L12 Al3Sc in Pm-3m, #221 was studied in DFT (PBEsol), where its mean linear thermal expansivity at room temperature equals 12.47 ppm/K, its average Grüneisen parameter at room temperature equals 1.563, its isobaric heat capacity Cp at room temperature equals 91.16 J/(mol K) and its entropy (298.15 K) equals 93.52 J/(mol K). In experiments on it, the linear thermal expansion coefficient is 16 10⁻⁶/K (polycrystal, 298 to 1173 K, push-rod dilatometry).